* Be₄Te₃Se in P-43m: PBE+D3 (remark: doubtful: it includes the strain energy of another functional's geometry) ΔE_mix vs. F-43m BeTe and F-43m BeSe 24.40 meV/atom
* BST50 in Amm2, biaxially strained by -1.2% in the (001) plane: SevenNet-l3i5+D3(BJ) (machine-learned potential) energy relative to the unstrained structure 3.809 meV/atom, mean in-plane stress σ∥ (positive = tensile) -4.122 GPa
* carbon in R-3m, biaxially strained by -3% in the (0001) plane: optB88-vdW energy relative to the unstrained structure 65.08 meV/atom, mean in-plane stress σ∥ (positive = tensile) -41.49 GPa
* MgIn₂Cl₄ in Fd-3m: r2SCAN mass density 2.97 g/cc, energy relative to competing phases 90 meV/atom, crystal binding energy relative to isolated atoms 3.07 eV per atom
* Hf₂Zr₃S₃ in P-6m2: r2SCAN mass density 7.77 g/cc, energy relative to competing phases 33 meV/atom, crystal binding energy relative to isolated atoms 6.19 eV per atom, D(EF) 0.41 per eV per atom
* L10 NiCu: LDA mean Fermi velocity ⟨vF⟩ 3.096 10⁵ m/s
* cristobalite-type boron arsenate, biaxially strained by +1.5% in the (001) plane: PBE+D3(BJ) average volume per atom 11.8 A^3/atom; vs observed: unstrained BAsO4 (I-4): volume 11.26 Å³/atom (diffraction)
* GaSiBr₃ in P2₁/m, gap: HSE06, wavelength: 589, thickness: 500: r2SCAN+rVV10 with independent particles and HSE06's gap IPA optical dielectric constant 4.43
* Lu₃In₃SnTe₇ in R3: r2SCAN+rVV10 ΔEf -0.90 eV per atom
* Cd3(AsO4)2 in R-3m: r2SCAN mass density 6.04 g/cc, crystal binding energy relative to isolated atoms 3.81 eV per atom
* ScLiS₂ in P3m1: PBE0 computed min. direct gap 4.504 eV
* PbBi₂S₄ in C2/m: r2SCAN+rVV10 mass density 6.80 g/cc, energy relative to competing phases 23 meV/atom, crystal binding energy relative to isolated atoms 3.42 eV per atom; vs observed: PbBi2S4 (galenabismuthite, Pnma): density 7.04 g/cm³ (298 K, specific gravity)
* CrTe2, sheet, +1.6% uniaxial strain along a shortest lattice vector: LDA net spin moment 0.79 μB per atom
* Li₅NbO₅ in C2/m: r2SCAN+rVV10 average volume per atom 9.6 A^3/atom
* InAlO3 in R3m, +2.4% biaxial strain in the (0001) plane: PBE electron effective mass m* 0.24 mₑ
* NaAlSi₃ in I4mm: PBEsol average volume per atom 19.0 A^3/atom